Reported measurements

When GaMo3 (Pm-3n, Z = 2, 40 K, diffraction) is measured, the conventional cell volume is 120.5 Å³. Researchers measured PdPtF6 (R-3, hexagonal axes, 24 atoms per cell, single crystal, X-ray diffraction) and found that its conventional cell volume is 314.7 Å³. Researchers measured Co2VSn (L2_1, Fm-3m, Z = 4) and found that its conventional cell volume is 213.8 Å³. Researchers measured LiTaO3 (R3c, hexagonal axes, 30 atoms per cell, single crystal) and found that its conventional cell volume is 317.1 Å³. Researchers measured UNiSb2 (P4/nmm, 8 atoms per cell) and found that its conventional cell volume is 169.6 Å³. Researchers measured C4H3Br2 (P-1, 18 atoms per cell, 100 K, diffraction) and found that its conventional cell volume is 264.5 Å³. Researchers measured MgAl2O4 (Cmcm, 28 atoms per cell, single crystal, single-crystal X-ray diffraction) and found that its conventional cell volume is 244.6 Å³. When SiO2 (β-cristobalite, Fd-3m, Z = 8, 573 K) is measured, the conventional cell volume is 361.9 Å³.